Simulation summary

- Zr5Ga2Al (I4/mcm): r²SCAN magnon bandwidth 573 meV
- RbNaMgO2 (C2/c), +3% biaxial strain in the (001) plane: GW (G0W0 from HSE06) theoretical smallest direct gap 5.223 eV
- cubic RbBr (110) covered by cubic Mg₂Sn (110): r²SCAN+rVV10 with HSE06 band edges valence offset (film less substrate) 4.56 eV, conduction offset (film less substrate) -0.761 eV
- amorphous Hf85Si10Ta5 oxide: r²SCAN+rVV10 (remark: a learned potential made the glass) harmonic heat capacity (100 K) 0.118 J/(g K), harmonic heat capacity (150 K) 0.176 J/(g K), harmonic heat capacity (200 K) 0.222 J/(g K), harmonic heat capacity (250 K) 0.258 J/(g K), harmonic heat capacity (300 K) 0.284 J/(g K), harmonic heat capacity (400 K) 0.319 J/(g K)
- LaYTi2O5S2 (I4mm), (100) surface: r²SCAN surface energy 1.02 J/m²
- rhombohedral Fe1 O24 Sb3 V6 (#146): r²SCAN+U electron density of states mass 1.4 m_e, effective density of conduction states at 300 K 4.3e+19 per cm³, distance to the next conduction band of its spin 0.14 eV, distance to the conduction bottom of the other spin 0.35 eV, hole mass 11 m_e, hole density of states mass 13 m_e
- RbCdSbF6 (P3): r²SCAN shifted to the HSE06 gap refractive index at long wavelengths 1.60, electronic permittivity 2.55, refractive index at 589 nm 1.62, birefringence at long wavelengths 0.081, birefringence at 589 nm 0.089, Abbe number 39
- cubic CaF₂ (111) grown on hexagonal ZnS (0001)A [4H polytype]: r²SCAN+rVV10 interface dipole -0.97 eV
- B2 TaW: r²SCAN bulk modulus 258 GPa
- tetragonal Al1 Cu4 Ga1 Sc1 Ti1 (#123): r²SCAN states at the Fermi level 0.25 per eV per atom
- triclinic Am1 O16 Zr7 (#1): r²SCAN magnetisation 0.20 T
- monoclinic HfS₃ (001) covered by cubic Y₂O₃ (110): r²SCAN+rVV10 with HSE06 band edges valence offset (film less substrate) 0.548 eV, conduction offset (film less substrate) 4.29 eV
- tetragonal Gd2 O1 Sc2 (#123), 8 GPa: GGA-PBEsol density of states within about 0.2 eV of the Fermi level 0.883 states/eV per atom, spin polarisation near the Fermi level -12.01 %, largest spin moment on one atom 6.827 μB
- monoclinic Ca1 F4 Na1 (#12): HSE sizes of the largest moments within atomic spheres (F) 0.47 μB
- monoclinic Au1 Ge1 Pd6 Sr2 (#12): r²SCAN interband ε2 (3 eV) 10, interband ε2 (5 eV) 4.1
- cubic perovskite CsCdCl₃: MS-PBEl theoretical band gap 2.13 eV; vs experiment: CsCdCl3 (P63/mmc): optical gap = 4.75 eV (optical absorption)
- Ba3Pt2Zn3 (Cmcm): r²SCAN interband ε2 (0.5 eV) 56, interband ε2 (0.75 eV) 41, interband ε2 (1 eV) 32, interband ε2 (1.25 eV) 23, interband ε2 (1.5 eV) 19, interband ε2 (2 eV) 12
- amorphous Si₉₅H₅ (at.%, mass density 2.243 g cm⁻³): r²SCAN+rVV10 (remark: a learned potential made the glass) pressure -0.3 GPa
- tetragonal Mn3 Rh4 Sb1 (#139): r²SCAN bulk modulus 185 GPa
- orthorhombic Ge2 Ni3 (#63): r²SCAN formation energy -0.23 eV per atom
- tetragonal C4 Hf4 Zr1 (#87), (001) slab: r²SCAN work function 3.52 eV
- monoclinic Ba1 Mo2 O12 P2 (#14): HSE theoretical least direct gap 4.55 eV, theoretical band gap with spin-orbit coupling 4.48 eV
- cubic Ir1 O6 Sr2 Ta1 (#225): r²SCAN highest NQR line (O) 1.35 MHz
- rhombohedral ordered Na₀.₅Li₀.₅PbBr₃ (#146): HSE theoretical band gap 4.05 eV